DFT results

| Compound | Symmetry | System | Method | Remark | Result | expt. |
|---|---|---|---|---|---|---|
| rocksalt RbBr | - | - | LAK | - | cell volume per atom 40.4 Å³ per atom | volume = 40.65 Å³/atom (diffraction) |
| La<sub>8</sub>As<sub>4</sub>Se<sub>3</sub> | C2/m | - | r²SCAN+rVV10 | - | number of electrons per f.u. not assigned to any atom 0.19 | - |
| C11H13N5 | C2/c | - | r²SCAN+rVV10 | - | avg. Bader charge (C) 0.43 e; avg. Bader charge (H) 0.11 e; avg. Bader charge (N) -1.24 e | - |
| SrTcO<sub>3</sub> | Cmc2<sub>1</sub> | - | HSE06 hybrid DFT | - | calculated E<sub>g</sub> 2.79 eV | - |
| La<sub>3</sub>ONSe<sub>2</sub> | C2/m | - | r2SCAN meta-GGA | - | effective mass of electrons 0.95 m_e | - |
| NbV<sub>7</sub>Mo<sub>4</sub> | P-1 | - | r2SCAN meta-GGA | - | distance between nearest vanadium atoms 2.55 Å; nearest-neighbour bond length d(V–Mo) 2.56 Å; nearest-neighbour bond length d(Nb–V) 2.61 Å | - |
| ordered Cd<sub>0.4</sub>Hg<sub>0.6</sub>S<sub>0.2</sub>Te<sub>0.8</sub> | Cm | ε_[010] = -2.4%, uniaxial | N12 | without LO-TO splitting | top zone-centre optical mode 249 cm^-1 | - |
| MoSi<sub>3</sub>C<sub>4</sub> | Pmm2 | ordered variant in Pmm2 | GFN1-xTB (tight binding) | - | density of states within about 0.4 eV of the Fermi energy 0.355 states/eV per atom | - |